Computed values

1. MnCoB2 (Pmc21, orthorhombic): r2SCAN+SOC magnetocrystalline anisotropy coefficient 0.22 MJ/m³, magnetic anisotropy energy (MAE) 0.043 meV per magnetic atom, magnetic hardness parameter √(K/(μ₀M_s²)) 0.62, BH_max limit 140 kJ/m³, spin magnetisation 0.84 T; vs measured: Co0.5Mn0.5B (alloy, Pnma): saturation moment per atom 0.4245 μB (VSM)
2. V2Fe3Al3 (Immm): r2SCAN+SOC magnetocrystalline anisotropy coefficient 0.91 MJ/m³, magnetic anisotropy energy (MAE) 0.12 meV per magnetic atom
3. La2MnRh3Sb4 (P-4m2, tetragonal): r2SCAN+SOC magnetocrystalline anisotropy coefficient -0.20 MJ/m³, magnetic anisotropy energy (MAE) -0.28 meV per magnetic atom, spin magnetisation 0.21 T
4. Co2RhPt3 (Cmmm, orthorhombic): r2SCAN+SOC magnetocrystalline anisotropy coefficient 5.34 MJ/m³, magnetic anisotropy energy (MAE) 1.4 meV per magnetic atom, μ₀H_a 15 T, magnetic hardness parameter √(K/(μ₀M_s²)) 2.88, BH_max limit 161 kJ/m³, spin magnetisation 0.90 T
5. CrPtZn2 (Fm-3m, cubic): r2SCAN+SOC magnetocrystalline anisotropy coefficient -8.31 MJ/m³, magnetic anisotropy energy (MAE) -2.9 meV per magnetic atom
6. RbVBr3 (P-3c1): r2SCAN+SOC magnetocrystalline anisotropy coefficient -0.095 MJ/m³, magnetic anisotropy energy (MAE) -0.088 meV per magnetic atom
7. Cs2RbMn3Cl9 (R-3m, rhombohedral): r2SCAN+SOC magnetocrystalline anisotropy coefficient -0.11 MJ/m³, magnetic anisotropy energy (MAE) -0.091 meV per magnetic atom
8. Sc2FeAu (P4/mmm, tetragonal): r2SCAN+SOC magnetocrystalline anisotropy coefficient 2.76 MJ/m³, spin magnetisation 0.19 T
9. Ru2CrSb (Fm-3m): r2SCAN+SOC magnetocrystalline anisotropy coefficient 2.02 MJ/m³, magnetic anisotropy energy (MAE) 0.76 meV per magnetic atom
10. Cr2RhIr (I4/mmm, tetragonal): r2SCAN+SOC magnetocrystalline anisotropy coefficient -13.4 MJ/m³, magnetic anisotropy energy (MAE) -2.3 meV per magnetic atom
11. Y2VPt9 (P4/mmm, tetragonal): r2SCAN+SOC magnetocrystalline anisotropy coefficient 2.86 MJ/m³, magnetic anisotropy energy (MAE) 3.5 meV per magnetic atom
12. K2NaMnCl6 (I4/m, tetragonal): r2SCAN+SOC magnetocrystalline anisotropy coefficient 0.26 MJ/m³, magnetic anisotropy energy (MAE) 0.41 meV per magnetic atom, spin magnetisation 0.19 T